Computed values

DFT (r2SCAN) predicts that NiIr4 in #87 has a formation energy of 0.01 eV per atom. DFT (r2SCAN) predicts that fluorite-type PbO2 has a density of 10.56 g/cm³, a cohesive energy of 3.68 eV/atom and a states at Fermi level of 0.127 per eV per atom. As measured, PbO2 (P42/mnm) has a cohesive energy of 232 kcal/mol. As measured, PbO2 (plattnerite, P42/mnm) has a density of 9.375 g/cm³ (given as specific gravity). DFT-PBEsol gives Ba2Tl2O5 in #46 a lowest optical phonon at the zone centre (negative if imaginary) of -202.0 cm⁻¹. G0W0 from r2SCAN predicts that Ba2V3(PF6)F18 in #155 (start: r²SCAN) has a least direct gap by G0W0 from r2SCAN of 8.00 eV and an excess of the least direct gap over the band gap by G0W0 from r2SCAN of 0.00 eV. r2SCAN+D3(BJ) predicts that C6H8O5 in #13 (under 2 GPa) has a volume of 7.5 Å³ per atom. In the lab, C6H8O5 (P2/c) at ambient pressure shows a volume of 8.54 Å³/atom (203 K, diffraction). DFT (r2SCAN) predicts that the (1 0 0) facet of Sc3ZrO in #123 has an adsorption energy of whole NH3 in r2SCAN of -1.12 eV. DFT (r2SCAN) gives the (01-11) facet of Ba3SrNb2O9 in #164 (top layer half a layer of BaO, then Ba) a surface energy of 0.84 J/m². DFT (r2SCAN) gives FeAl in R-3m an elastic constant (C11) of 212 GPa, an elastic constant (C12) of 98.2 GPa, an elastic constant (C13) of 90.8 GPa, an elastic constant (C33) of 226 GPa, an elastic constant (C44) of 80.6 GPa and an elastic constant (C14) of -5.2 GPa. DFT (r2SCAN) gives the (010) surface of Cu2Se3 in Pmma a work function of 5.38 eV. DFT (r2SCAN) gives Ca2Zn5Si3 in P4mm a volume of 17.8 Å³ per atom. DFT (r2SCAN) predicts that the (1 1 0) facet of B2 YRh (top layer YRh, then YRh) has a surface energy of 1.41 J/m². DFT (r2SCAN) predicts that La2Ir4CuAs3 in #115 has a density of states within about 0.4 eV of the Fermi level of 0.397 states/eV per atom. r2SCAN+rVV10 gives (ClO2)BF4 in #9 a mean phonon frequency (B) of 883 cm-1, a mean phonon frequency (Cl) of 418 cm-1, a mean phonon frequency (O) of 444 cm-1 and a mean phonon frequency (F) of 346 cm-1. DFT (r2SCAN) gives NiPdPtIn in #216 a plasma frequency of 3.84 eV, a rms Fermi velocity of 3.71 ×10⁵ m/s and a resistivity times mean free path of 14.3 ×10⁻¹⁶ Ω m². DFT (r2SCAN) predicts that Sr2ZnZrS5 in #36 has a field gradient Vzz (Zn) of 8.58 ×10²¹ V/m², a field gradient's asymmetry (Zn) of 0.38, a quadrupole coupling size (Zn) of 25.3 MHz, a highest NQR line (Zn) of 7.40 MHz, a field gradient Vzz (Zr) of -5.72 ×10²¹ V/m² and a field gradient's asymmetry (Zr) of 0.44. r2SCAN and r2SCAN+rVV10 predicts that ordered Mg0.5Cd0.5Se in #8 has a largest Pockels coefficient of 2.81 pm/V, a largest n3r of 32.7 pm/V and a largest n3r over the permittivity along the field of 4.09 pm/V. DFT (r2SCAN) predicts that L12 ThIn3 has a volume of 26.4 Å³ per atom. When it is measured, the volume is 30.51 Å³/atom (diffraction). DFT (r2SCAN) predicts that K3Ca(PO4)2 in #12 has a nearest neighbours (P–O) of 1.54 Å, a nearest neighbours (Ca–O) of 2.30 Å and a nearest neighbours (K–O) of 2.60 Å. DFT (r2SCAN) predicts that Zr2Ti2C3 in C2/m has a mean Bader basin volume (Zr) of 14.0 Å³, a mean Bader basin volume (Ti) of 11.1 Å³ and a mean Bader basin volume (C) of 14.5 Å³. r2SCAN+U gives Lu2Cu(SO4)2(TeO3)2 in P-1 a mean Bader charge (Lu) of 2.32 e, a mean Bader charge (Cu) of 1.28 e, a mean Bader charge (Te) of 2.43 e, a mean Bader charge (S) of 4.11 e and a mean Bader charge (O) of -1.36 e. DFT (r2SCAN) predicts that Mg2PdAgAu4 in #123 has a states at the Fermi level per eV per atom of its element (Pd 4d) of 0.23, a states at the Fermi level per eV per atom of its element (Ag 4d) of 0.030 and a states at the Fermi level per eV per atom of its element (Au 5d) of 0.083. GAM gives MnPd5Bi in #123 (↑↑ spin arrangement) a magnetic moment of 0.67 μB per atom. hybrid DFT (HSE06) predicts that Tl3PbNi2F9 in P-3m1 has a theoretical least direct gap of 4.85 eV and a theoretical band gap with spin-orbit coupling of 4.55 eV. r2SCAN+D3(BJ) predicts that Ga2SeS in P3m1 (+0.5% uniaxial strain along [1-100]) has a lowest optical phonon at the zone centre (negative if imaginary) of 20.07 cm⁻¹. r2SCAN+rVV10 predicts that BaGa2Br8 in #13 has a mean Bader basin volume (Ba) of 27.7 Å³, a mean Bader basin volume (Ga) of 12.5 Å³ and a mean Bader basin volume (Br) of 39.6 Å³. vdW-DF3-opt2 gives LiAgF2 in #51 a theoretical smallest direct gap of 0.605 eV. r2SCAN+rVV10 with HSE06 band edges gives iron substituting for cadmium in HgCd2S3 in #36 (growth conditions most conducive to defect formation) (remark: further charges may be stable) a formation energy with Fermi level in mid gap of 0.13 eV. hybrid DFT (HSE06) predicts that FrK2NbO4 in #121 (sheared by +3% between the [110] and [001] axes) has a theoretical band gap of 5.07 eV. r2SCAN+U gives CaNi2O4 in C2/c a theoretical least direct gap slope with log volume of 0.07 eV, a log moment slope with log volume of 0.35 and a hydrostatic bulk modulus of 86.3 GPa. DFT (r2SCAN) predicts that Sr2IrGa3 in P63/mmc has a resistivity times mean free path along worst axis of 29.2 ×10⁻¹⁶ Ω m². DFT (r2SCAN) predicts that Ag2AlBO4 in I-4 has an electron mass (in the ab plane) of 0.39 m_e and an electron mass (along c) of 0.46 m_e. r2SCAN + spin-orbit coupling gives holes in rock salt LaSb in #225 (remark: The undoped crystal's own electrons and holes change the coefficient by 10 μV/K or more up to 10²⁰ per cm³ at 300 K, up to 10²⁰ at 600 K and up to 10²⁰ at 900 K, and the second set's often at heavier doping and lower temperature too. Those values, of which some even have their sign reversed, hang on the overlap, and on giving electrons and holes the same relaxation time. r2SCAN can close a real gap. HSE06 gives these bands no gap) a Seebeck coefficient at 300 K (doping 1e+18 per cm³) of -14 μV/K, a Seebeck coefficient at 300 K (doping 1e+19 per cm³) of -14 μV/K, a Seebeck coefficient at 300 K (doping 1e+20 per cm³) of -8 μV/K and a Seebeck coefficient at 300 K (doping 1e+21 per cm³) of 40 μV/K.